Task: estimate the PBEsol result for tetragonal Ti2AuCuSi4 (space group P-4m2) (at 10 GPa).
Answer: D(E) averaged from about 0.2 eV below to about 0.2 eV above EF 0.439 states/eV per atom

Task: estimate the r2SCAN result for tetragonal CaCu2SiS4 (space group I-42m).
Answer: ρ_calc 3.43 g/cc and atomisation energy per atom 4.30 eV per atom

Q: What does r²SCAN, from the elastic constants give for trigonal Ce2N2S (space group P-3m1)?
A: The polycrystalline longitudinal sound velocity is 5.68 km s⁻¹, the vt (polycrystal) is 3.13 km s⁻¹ and the θD from the elastic constants Cij is 398 K.

Q: What does r²SCAN+rVV10 give for the (130) surface plane of monoclinic BaGa2SiTe6 (space group C2/c)?
A: The surface energy per unit area is 0.31 J/m^2.

Q: What does r2SCAN give for tetragonal CaBiI (space group P4/nmm)?
A: The lowest of the three principal plasma energies is 0.48 eV, the fraction of incident solar radiation absorbed by a flat surface is 43 %, the Q_LSP (−ε′/ε″) at 633 nm is 0.20, the reflectance at 633 nm is 65 % and the T_vis (daylight, 10 nm thick film) is 80 %.

Q: What does r2SCAN give for tetragonal Co2Ni3Al4 (space group I4/mmm)?
A: The ρ_calc is 6.35 g/cc, the energy relative to competing phases is 38 meV/atom, the atomisation energy per atom is 4.73 eV per atom and the total density of states (TDOS) at EF is 0.55 per eV per atom.

Task: estimate the PBE result for tetragonal MgPd3 (space group I4/mmm).
Answer: D(E) averaged from about 0.2 eV below to about 0.2 eV above EF 0.694 states/eV per atom and mean magnitude of the group velocity on the Fermi surface 2.771 10⁵ m/s

Task: estimate the r2SCAN result for tetragonal La3In4Ge (space group I4/mcm).
Answer: average volume per atom 28.7 A^3/atom

Q: What does MACE-MPA-0 (machine-learned potential) give for cubic LaSe (space group Fm-3m) (on the lattice of LaSb)?
A: The G_VRH is 18.33 GPa, the modulus of elasticity (Hill average) is 44.09 GPa, the elastic stiffness constant C11 is 55.83 GPa, the elastic stiffness constant C12 is 9.17 GPa, the elastic stiffness constant C44 is 15.59 GPa and the Poisson's ratio (Voigt–Reuss–Hill average) is 0.203.

Task: estimate the PET-OMAD-S (machine-learned potential) result for Ti3Sn (space group Cmcm).
Answer: average volume per atom 17.3 A^3/atom

Task: estimate the HSE06+D3 result for orthorhombic BiSeBr (space group Pnma).
Answer: calculated smallest valence-to-conduction band separation at the same k-point 2.35 eV, calculated E_gap with SO coupling 1.45 eV, ρ_calc 7.27 g/cc and energy relative to competing phases -21 meV/atom
In the lab, it shows an optical gap of 1.54 eV (light polarised E perpendicular to c) and a density of 6.94 g/cm³ (298 K, X-ray). In the lab, BiSeBr (Pnma) shows a smallest direct gap of 1.54 eV (film, room-temperature photoluminescence peak).

Q: What does HSE06+D3(BJ) give for B1 LiCl?
A: The calculated bandgap is 8.00 eV.
When it is measured, the band gap is 9.4 eV (rock salt, mostly low-temperature values).